With DFT-LDA, we obtain for Ni2Si3 in P6_3/mmc, #194 a volume of 12.5 Å³ per atom.
Calculations on La2Pd5Zn5 in Pmmm, #47 with r²SCAN yield a volume of 18.1 Å³ per atom.
With r2SCAN+U, we obtain for Cr4O7 in P-1, #2 a volume of 9.7 Å³ per atom.
With HSEsol, we obtain for Zn3TeSe2 in Cc, #9 a volume of 24.1 Å³ per atom.
With r²SCAN, we obtain for LuPtPb in F-43m, #216 a volume of 24.2 Å³ per atom.
With r²SCAN, we obtain for Pd4Au3Al2 in C2/m a volume of 15.6 Å³ per atom.
Calculations on Mo2O2BrCl7 in P1, #1 with SevenNet-0+D3(BJ) (machine-learned potential) yield a volume of 22.5 Å³ per atom.
With r²SCAN, we obtain for La8RuRh2 in C2/m, #12 a volume of 33.4 Å³ per atom.
With r²SCAN, we obtain for Hf2RhPd in C2/m, #12 a volume of 18.1 Å³ per atom.
With r²SCAN, we obtain for Lu5N3O3 in Pmm2, #25 a volume of 18.5 Å³ per atom.
With PET-OMAD-S (machine-learned potential), we obtain for Li8Ag in I4/mmm a volume of 18.2 Å³ per atom.
With PET-OMat-S (machine-learned potential), we obtain for CdSc4C2S in P-6m2, #187 a volume of 17.2 Å³ per atom.
With GGA-PBEsol, we obtain for La3TiO in Pm-3m a volume of 24.5 Å³ per atom.
With PET-OMAD-S (machine-learned potential), we obtain for Mg2NaAlTe4 in I-42m, #121 a volume of 33.6 Å³ per atom.
With r²SCAN, we obtain for Ru2CoAgAl6 in Amm2, #38 (15 GPa) a volume of 12.7 Å³ per atom.
Calculations on MgSiO3 post-perovskite (uniaxial [100] strain of +1.2%) with CHGNet 0.3.0 (machine-learned potential) yield a volume of 8.4 Å³ per atom. When unstrained MgSiO3 (Pbca) is measured, the volume is 10.41 Å³/atom (diffraction).